[r²SCAN+U] TmMnO3 (Pnma): mean atomic volume = 11 Å³/atom
[DFT (r2SCAN)] monoclinic Ti3MoN5 (C2/m): mean atomic volume = 10 Å³/atom
[DFT (r2SCAN)] orthorhombic BaCaSi (Pnma): mean atomic volume = 33 Å³/atom
[DFT (r2SCAN)] CoRuGa2 (P4/mmm): mean atomic volume = 13 Å³/atom
[r²SCAN+rVV10] Ag2Te3 (R-3m): mean atomic volume = 25 Å³/atom
[r²SCAN0] monoclinic MgCdTeS (Cm): mean atomic volume = 28 Å³/atom
[DFT (r2SCAN)] orthorhombic Sc6Fe2Sn (Immm): mean atomic volume = 21 Å³/atom
[MACE-MPA-0+D3(BJ) (machine-learned potential)] Zr3GeO8 (I-42m), at 4.5 GPa: mean atomic volume = 11 Å³/atom; vs experimental value: Zr3GeO8 (I-42m) at ambient pressure: volume = 10.91 Å³/atom (diffraction)